Measured properties

CuH2SO5 (P-1, Z = 2, 100 K, diffraction) by measurement -> volume of the unit cell 174.4 Å³, or 9.69 Å³ per atom
BaS (Fm-3m, 8 atoms per cell) by measurement -> volume of the unit cell 260.2 Å³, or 32.52 Å³ per atom
U4Re7Si6 (Im-3m, 34 atoms per cell, diffraction) by measurement -> volume of the unit cell 556.2 Å³, or 16.36 Å³ per atom
HoBi (Fm-3m, 8 atoms per cell, powder X-ray diffraction at room temperature) by measurement -> volume of the unit cell 241.2 Å³, or 30.15 Å³ per atom
BaInGeH (P3m1, Z = 1, powder neutron diffraction) by measurement -> volume of the unit cell 94.05 Å³, or 23.51 Å³ per atom
C6H8O2N2S (P-1, 38 atoms per cell, 295 K, diffraction) by measurement -> volume of the unit cell 389.3 Å³, or 10.24 Å³ per atom
Nb2Al (tetragonal, P42/mnm, 30 atoms per cell) by measurement -> volume of the unit cell 511.4 Å³, or 17.05 Å³ per atom
Sb2Te3 (R-3m, hexagonal axes, Z = 3, diffraction) by measurement -> volume of the unit cell 468.7 Å³, or 31.24 Å³ per atom